First-principles data

Q: What does optPBE-vdW give for ordered Sc₀.₅Al₀.₅N (I4₁/amd, tetragonal) ((001) plane strained biaxially by -0.75%)?
A: The total energy per atom referenced to zero strain is 1.431 meV atom⁻¹ and the average in-plane stress (σ_xx + σ_yy)/2 (tensile > 0) is -2.876 GPa.

Q: What does r²SCAN+rVV10 give for AgAsSe₃F₆ (C2/m, monoclinic)?
A: The calculated E_g (monolayer) is 1.83 eV and the calculated minimum vertical band gap of the free-standing layer is 1.85 eV.

Task: estimate the r²SCAN+rVV10 result for C₇H₅Br₂NO₂ (P1̄, triclinic).
Answer: electron effective mass at 19° from the c axis 4.8 m_e and m_n* at 20° to the bc-plane normal 22 m_e

Q: What does r²SCAN give for HfZrNb₂Ge₂ (I4mm, tetragonal)?
A: The 5d-projected local density of states at the Fermi level per eV per hafnium atom is 0.46, the 4d-projected local density of states at the Fermi level per eV per zirconium atom is 0.53, the 4d-projected local density of states at the Fermi level per eV per niobium atom is 0.59, the 4s-projected local density of states at the Fermi level per eV per germanium atom is 0.006 and the 4p-projected local density of states at the Fermi level per eV per germanium atom is 0.12.

Task: estimate the HSE06 result for F_O in K₂Ca₆Si₄O₁₅ (P2/c, monoclinic) (on the 4g position, fractional coordinates 0.29, 0.49, 0.99).
Answer: charge-state transition level (+1/-1) referenced to the VBM 5.55 eV and charge-state transition level (+1/-1) under the CBM 1.11 eV

Task: estimate the r²SCAN result for MgAu2Zn (Fm-3m).
Answer: density of states at the Fermi energy including spin-orbit interaction 0.24 per eV per atom

Q: What does r²SCAN+rVV10 give for amorphous Hf55Al27Si18 oxide (remark: a learned potential made the glass)?
A: The material density is 6.716 g/cm3, the Young's modulus of elasticity is 136.586 GPa, the mean coordination of the cations is 5.455, the average bond length is 1.972 Å and the formation energy per atom is -3.441 eV atom⁻¹.

Q: What does r²SCAN give for ErPt₄In (F4̄3m, cubic)?
A: The EFG tensor eigenvalue V_zz for Er is 0.00 ×10²¹ V/m² and the EFG tensor eigenvalue V_zz for In is 0.00 ×10²¹ V/m².

Q: What does r²SCAN+rVV10 with HSE06 band edges give for Zn vacancy in Sr2ZnP2 (Ibam)?
A: The charge-state transition level (0/-1) referenced to the VBM is 0.02 eV, the charge-state transition level (0/-1) under the CBM is 1.38 eV, the charge-state transition level (-1/-2) referenced to the VBM is 0.10 eV and the charge-state transition level (-1/-2) under the CBM is 1.30 eV.

Task: estimate the HSEsol result for Ti₃Te₂ (I4/mmm, tetragonal).
Answer: D(E) averaged from about 0.2 eV below to about 0.2 eV above E_F 0.483 states/eV per atom

Task: estimate the r²SCAN+rVV10 result for Pm-3m CuAu3(100) on C2/m TiO(20-1).
Answer: work of separation 2.53 J/m^2, minimum interfacial distance 2.48 Å and V_CPD 2.14 eV

Q: What does r²SCAN+U give for Fe(NH3)2PO4 (Pnma)?
A: The mean Bader charge on iron atoms is 1.99 e, the mean Bader charge on phosphorus atoms is 3.88 e, the mean Bader charge on oxygen atoms is -1.52 e, the mean Bader charge on nitrogen atoms is -1.20 e and the mean Bader charge on hydrogen atoms is 0.44 e.

Q: What does r²SCAN+rVV10 give for the Mössbauer hyperfine parameters of 121Sb in BaAu₂BiSb (P4/nmm, tetragonal)?
A: The Sb isomer shift relative to InSb is 0.52 mm/s, the Sb quadrupole coupling constant is -1.04 mm/s, the EFG tensor eigenvalue V_zz for Sb is 2.37 ×10²¹ V/m² and the electric field gradient asymmetry η at the antimony nucleus is 0.00.

Q: What does r²SCAN give for KLiU2S5 (I4/mcm)?
A: The electron eff. mass (ab plane) is 6.9 m_e and the c-axis electron effective mass is 49 m_e.

Q: What does r²SCAN+rVV10 give for BaSbF5 (P4/nmm)?
A: The G is 17 GPa and the Young's modulus of elasticity is 42 GPa.

Task: estimate the r²SCAN result for BaAg₂ (P6/mmm, hexagonal).
Answer: D_calc 6.57 g/cm3, energy above the convex hull of competing phases -34 meV atom⁻¹, cohesion energy 2.88 eV atom⁻¹ and density of states at the Fermi level 0.34 per eV per atom

Task: estimate the r²SCAN result for Pd₂InO₄ (I4₁/a, tetragonal).
Answer: ε″ (interband, 0.5 eV) 2.1, ε″ (interband, 0.75 eV) 2.1, ε″ (interband, 1 eV) 2.5, ε″ (interband, 1.25 eV) 3.0, ε″ (interband, 1.5 eV) 3.4 and ε″ (interband, 2 eV) 2.9

Q: What does r²SCAN give for Ta₅Sb₄ (I4/m, tetragonal)?
A: The resistivity at 300 K with current parallel to a is 52 micro-ohm cm and the electrical resistivity along the c axis at 300 K is 38 micro-ohm cm.

Task: estimate the r²SCAN result for the NbCoB₂(100) surface (Pnma, orthorhombic) (2 Co termination above Nb).
Answer: vacuum work function 4.52 eV

Task: estimate the r²SCAN result for Ca₂RuPt₃Si₄ (P4̄m2, tetragonal).
Answer: CIELAB lightness L* 81, CIELAB a* -1, b* value 5 and metric chroma C*_ab 6

Task: estimate the HSE06 + spin-orbit coupling result for conduction electrons in MgZn₂S₃ (Imm2, orthorhombic).
Answer: peak τ-scaled power factor σS²/τ at 300 K 1.9 ×10¹⁰ W/(m K² s), peak τ-scaled power factor σS²/τ at 600 K 5.3 ×10¹⁰ W/(m K² s) and peak τ-scaled power factor σS²/τ at 900 K 9.6 ×10¹⁰ W/(m K² s)

Q: What does r²SCAN+rVV10 give for RbK₂BiBr₆ (R3, rhombohedral)?
A: The electron eff. mass (ab plane) is 3.1 m_e and the c-axis electron effective mass is 1.8 m_e.

Q: What does HSE06 give for a nearest-neighbor Va_Y–Va_O pair in cubic yttrium sesquioxide (Ia3̄, cubic) (remark: the host may rearrange around v_O–v_Y(+3); the host may rearrange around v_O–v_Y(+2))?
A: The charge-state transition level (+3/+2) referenced to the VBM is 0.50 eV and the charge-state transition level (+3/+2) under the CBM is 5.16 eV.

Task: estimate the r²SCAN result for ordered Cd₀.₂₅Zn₀.₇₅S (I4̄2m, tetragonal).
Answer: band gap temperature coefficient near 300 K at fixed lattice (r2SCAN phonons) -0.377 meV/K

Q: What does r²SCAN give for BaAgGaF6 (P312)?
A: The convex hull distance ΔE_hull is 51 meV atom⁻¹, the cohesion energy is 4.40 eV atom⁻¹ and the D_calc is 4.68 g/cm3.

When YAl2 (Fd-3m) is measured, the formation enthalpy is -160 kJ/mol (at 298 K, by high-temperature Calvet calorimetry).
Q: What does PET-OMat (a learned potential that was trained on PBE), at its own relaxed structure and not DFT's give for cubic Laves phase yttrium dialuminide?
A: The enthalpy of formation is -0.55 eV atom⁻¹.

Task: estimate the r²SCAN result for Y2AuAl (Amm2).
Answer: calculated energy gap 0.00 eV

Q: What does r²SCAN give for Y2Si4N7 (Cm)?
A: The calculated energy gap is 0.62 eV.

Task: estimate the r²SCAN result for B_C in Hf₂ZnC (P6₃/mmc, hexagonal) (1 in every 8 substituted).
Answer: unit-cell edge length a 3.267 Å, unit cell dimension c 14.23 Å, average bond length at the dopant site (6 nearest neighbors) 2.303 Å and volumetric strain based on volume per atom 0.784 %

Task: estimate the Boltzmann equation in the hybrid HSE06 result for MnCr2O4 (Fd-3m) (temperature: 300, grain: 20).
Answer: mean relative phonon linewidth at 300 K (BTE, HSE06) 0.52 % and HSE06 BTE fraction of phonon thermal conductivity arising from intermode tunneling at 300 K 1.38 %

Q: What does r²SCAN give for Pd₂PtZn₈ (C2/m, monoclinic)?
A: The number of 4d electrons per palladium atom in filled states is 9.6, the barycentre of the filled part of the Pd 4d band referenced to the Fermi energy is -3.43 eV, the number of 5d electrons per platinum atom in filled states is 9.4, the barycentre of the filled part of the Pt 5d band referenced to the Fermi energy is -3.63 eV, the number of 3d electrons per zinc atom in filled states is 10 and the barycentre of the filled part of the Zn 3d band referenced to the Fermi energy is -7.75 eV.

Task: estimate the r²SCAN result for BaGaBi2 (I4/mmm).
Answer: G 10 GPa and Young's modulus of elasticity 27 GPa